Calculated properties

compound, space group, system, theory, remark, result, lab value
Nb3MoTe8, "Pm, #6", -, HSE06, -, max. abs. magnetic moment per Nb atom (within atomic spheres) 0.66 μB; max. abs. magnetic moment per Mo atom (within atomic spheres) 0.50 μB, -
Ga7AlO12, "P-1, #2", "Cl_O defect, site 2i at 0.2 0.47 0.7", r²SCAN with HSE06 band edges, further charges may be stable, trap level Et − Ev (1+/0) 4.34 eV; trap depth Ec − Et (1+/0) 0.03 eV, -
SrAl12, "I4/mmm, #139", -, r²SCAN, -, electric field gradient Vzz at Sr 0.20 ×10²¹ V/m²; Sr-site field-gradient asymmetry parameter 0.00; unsigned quadrupole coupling constant (QCC) of Sr 1.50 MHz; frequency of the uppermost Sr NQR line 0.250 MHz, -
Co5Al4Ge, P4/mmm, -, PBEsol+DMFT, -, largest local d moment surviving at long times in the paramagnet 0.288 μB; largest instantaneous d-electron local moment 1.341 μB; quasiparticle mass renormalization 1.488, -
Cr(BF4)Cl, "C2/m, #12", -, r²SCAN+U+rVV10, -, hole effective mass along the b axis 5.2 m₀, -
Cr4C5, I4/m, -, MACE-MPA-0 (machine-learned potential), -, stiffness matrix element C11 202.1 GPa; stiffness matrix element C12 372.0 GPa; stiffness matrix element C13 189.2 GPa; stiffness matrix element C33 511.4 GPa; stiffness matrix element C44 113.0 GPa, -
CaB2Se6, "Cmce, #64", -, r²SCAN+rVV10, -, unsigned quadrupole coupling constant (QCC) of B 0.301 MHz; frequency of the uppermost B NQR line 0.171 MHz, -
Na3FeB4O9, "P2_1/m, #11", -, HSE06, -, max. abs. magnetic moment per Fe atom (within atomic spheres) 3.83 μB; max. abs. magnetic moment per O atom (within atomic spheres) 0.14 μB, -
sodalite-type Ca4Al6O13, -, -, r²SCAN, without LO-TO splitting, highest optical phonon frequency at Γ 868 1/cm, -
LaSn2Ge, "P4/mmm, #123", -, r²SCAN, -, formation energy from the elements -0.5 eV atom⁻¹, -
a-As–S (18 at.% As and 82 at.% S), -, -, r²SCAN+rVV10, a learned potential made the glass, optical relative permittivity ε_opt 5.20; static relative permittivity 6.22, -
Ti6Sn2P, "P-62m, #189", -, r²SCAN, -, magnetization M 0.0 μB per atom, -
KMgP3O9, "P-6c2, #188", "V_K defect, in the growth that favours it most", r²SCAN with HSE06 band edges, further charges may be stable, defect formation energy at the valence band maximum (q = 0) 1.36 eV; defect formation energy at the valence band maximum (q = -1) 3.00 eV, -
NbVO5, "Cc, #9", +3% uniaxial strain along [010], PBEsol, doubtful, electron effective mass m* 1.64 m₀, -
GdRuSi, "P4/nmm, #129", -, r²SCAN, -, electric field gradient Vzz at Gd -6.51 ×10²¹ V/m²; Gd-site field-gradient asymmetry parameter 0.00; unsigned quadrupole coupling constant (QCC) of Gd 200 MHz; frequency of the uppermost Gd NQR line 100 MHz; electric field gradient Vzz at Ru 7.62 ×10²¹ V/m²; Ru-site field-gradient asymmetry parameter 0.00, -
CuC5, "P-3m1, #164", -, r²SCAN+rVV10, -, formation energy from the elements 0.1 eV atom⁻¹, -
zinc-blende SiGe, -, "As_Si–H_i pair, an ordered alloy", r²SCAN, As_Si–H_i(0) can rearrange into a lower defect; As_Si–H_i can rearrange into a lower defect, "E_bind ((As_Si-H_i)[0] formed from As_Si[1+] + H_i[1−], positive if bound) 0.45 eV", -
CuFe3(PO4)4, "Pm, #6", -, r²SCAN+U, -, Curie point 217 K; molecular-field ordering temperature 449 K; Curie–Weiss θ -300 K; bandwidth of the spin-wave dispersion 131 meV; Dsw 397 meV Å²; exchange stiffness 1.8 pJ/m, -
face-centered cubic Rn, -, started as R-3m, HSE06+D3, -, volume per atom 77 Å^3/atom, -
AgGaCl5, "C2/c, #15", -, r²SCAN+rVV10, -, calculated smallest direct gap 0.50 eV, -
MnIr2, "Cm, #8", 193Ir nuclear gamma resonance (NGR) spectrum, r²SCAN, -, ⟨δ⟩ relative to Ir metal 0.36 mm/s, -
hcp Er, -, -, PBE+D3, -, stiffness matrix element C33 94.3 GPa; stiffness matrix element C44 30.2 GPa; stiffness matrix element C66 30.9 GPa, "C33 85.5 GPa (hcp, single crystal, 298 K, adiabatic), C44 28.1 GPa (hcp, single crystal, 298 K, adiabatic)"
Zr5ZnSb3, P63/mcm, "(0001) surface, ending in half a plane of Zr2Zn over Zr3Sb3", r²SCAN, -, out-of-plane displacement of outer zirconium atoms (positive away from the slab centre) -0.20 angstrom; out-of-plane displacement of outer zinc atoms (positive away from the slab centre) -0.01 angstrom, -
AlBiO4, "Cmmm, #65", -, r²SCAN, -, volume per atom 11 Å^3/atom, -
NaTlTeBr6, "P-31c, #163", -, r²SCAN+rVV10, -, electric field gradient Vzz at Na 0.166 ×10²¹ V/m²; Na-site field-gradient asymmetry parameter 0.00; unsigned quadrupole coupling constant (QCC) of Na 0.417 MHz; frequency of the uppermost Na NQR line 0.209 MHz; electric field gradient Vzz at Tl 0.10 ×10²¹ V/m²; Tl-site field-gradient asymmetry parameter 0.00, -
EuCd2Sb2, P-3m1, "(0001) surface, 14.9 Å film", HSE06, doubtful, calculated bandgap energy 0.5 eV, "bulk EuCd2Sb2 (P-3m1): band gap 0.52 eV (4 K, infrared transmission edge)"
V3Ru2Pt3, "Immm, #71", -, r²SCAN, -, elastic constant C11 352 GPa; elastic constant C12 195 GPa; elastic constant C13 182 GPa; elastic constant C22 316 GPa; elastic constant C23 183 GPa; elastic constant C33 322 GPa, -
TmNi2Ge2, I4/mmm, -, r²SCAN, -, volume-specific absorption cross-section σ_abs/V of a small sphere in H₂O (400–700 nm) 20 μm²/μm³; volume-specific absorption cross-section σ_abs/V of a small sphere in H₂O (700–1350 nm) 7.8 μm²/μm³, -
Fe(NH3)2C2O4, C2/c, -, r²SCAN+U+rVV10, -, maximum local spin magnetic moment μ_spin within a sphere 3.50 μB, -
Sr2Cu3AlGe4, "P-4m2, #115", -, r²SCAN, -, plasma frequency along the a axis 5.2 eV; plasma frequency ωp along c 2.5 eV, -
LaYFe2Si2, P4mm, -, r²SCAN, -, electric field gradient Vzz at La -1.13 ×10²¹ V/m²; La-site field-gradient asymmetry parameter 0.28; unsigned quadrupole coupling constant (QCC) of La 5.65 MHz; frequency of the uppermost La NQR line 1.20 MHz; electric field gradient Vzz at Y 3.41 ×10²¹ V/m²; Y-site field-gradient asymmetry parameter 0.18, -
Gd2PdAuSe5, "P-1, #2", -, r²SCAN+rVV10, the magnetic order is undecided, maximum local magnetic moment 6.99 μB; volume magnetization μ0M 0.01 T; magnitude of the spin polarisation P at the Fermi energy 3 %; E(lowest non-FM order) − E(FM) -3 meV per magnetic atom, -